SiTe2 (space group P2_1/c), atomically thin sheet, 1 layer by mTASK → calculated smallest valence-to-conduction band gap at the same k-point 2.584 eV
Pt3V12Si (space group Pmmm) by DFT (r2SCAN) → R(450 nm) 63 %, R(550 nm) 68 %, R(633 nm) 67 %, R(650 nm) 67 %
scheelite-type MoBaO4 (space group I4_1/a), on the r2SCAN structure by G0W0@r2SCAN → calculated Eg (direct) 6.57 eV; vs measured: optical gap = 4.5 eV (scheelite, powder, ball-milled 5 h at 500 rpm, crystallite size 24 nm, UV-Vis absorption)
ordered Mg0.5Zn0.5Se (space group P-4m2), Se vacancy by r2SCAN+rVV10 with HSE06 band edges → N_unpaired (q = +2) 0.00, N_unpaired (q = 0) 0.00, N_unpaired (q = -1) 1
NpCm2N4 (space group Pbam) by DFT (r2SCAN) → formation energy relative to the convex hull 0.0 meV atom⁻¹, cohesive energy 6.00 eV atom⁻¹, ρ 12.63 g/cc, total magnetization 15 μB per formula unit, DFT+SOC formation energy -1.585 eV atom⁻¹
Sn4AgNi3Y2 (space group P-4m2) by DFT (r2SCAN) → bulk modulus B 103 GPa
monoclinic PdSe2 by r2SCAN with spin–orbit coupling (remark: The undoped crystal's own electrons and holes change the coefficient by 10 μV/K or more up to 10¹⁹ per cm³ at 300 K, up to 10²⁰ at 600 K and up to 10²¹ at 900 K, and the second set's often at heavier doping and lower temperature too. Those values, of which some even have their sign reversed, hang on the gap, and on giving electrons and holes the same relaxation time. r2SCAN usually makes a gap too narrow. HSE06 gives these bands a gap of 0.71 eV) → S (undoped, third-best conducting axis, 300 K) -110 μV/K, S (undoped, third-best conducting axis, 600 K) -70 μV/K, S (undoped, third-best conducting axis, 900 K) -74 μV/K
PtY (space group Cmcm) by DFT (r2SCAN) → volume-normalised absorption cross-section of a small spherical particle in water over 400–700 nm 16 μm²/μm³, volume-normalised absorption cross-section of a small spherical particle in water over 700–1350 nm 8.2 μm²/μm³
AuAgCu (space group C2/m) by DFT (r2SCAN) → calculated band gap including spin-orbit coupling 0.00 eV
ZrGeTe4 (space group Cmc2_1) by BEEF-vdW → length of lattice vector a 4.047 Å, unit-cell edge length b 16.965 Å, lattice parameter c 11.249 Å; vs measured: a = 3.979, b = 15.93, c = 10.996 Å (150 K, diffraction, on the paper's own axes)
ZnCu2SiSe2S2 (space group Fmm2), CB electrons by HSE06 with spin–orbit coupling → peak thermoelectric power factor per relaxation time at 300 K for a thermopower magnitude of 100 μV/K or more 1.8 ×10¹⁰ W/(m K² s), peak thermoelectric power factor per relaxation time at 600 K for a thermopower magnitude of 100 μV/K or more 6.1 ×10¹⁰ W/(m K² s)
tetragonal CdGeAs2 (101)/tetragonal ZnSnAs2 (101) interface, fit 2 by r2SCAN+rVV10 (remark: not checked against measurements) → ΔEv (film relative to the substrate) -0.04 eV, ΔEc (film relative to the substrate) -0.20 eV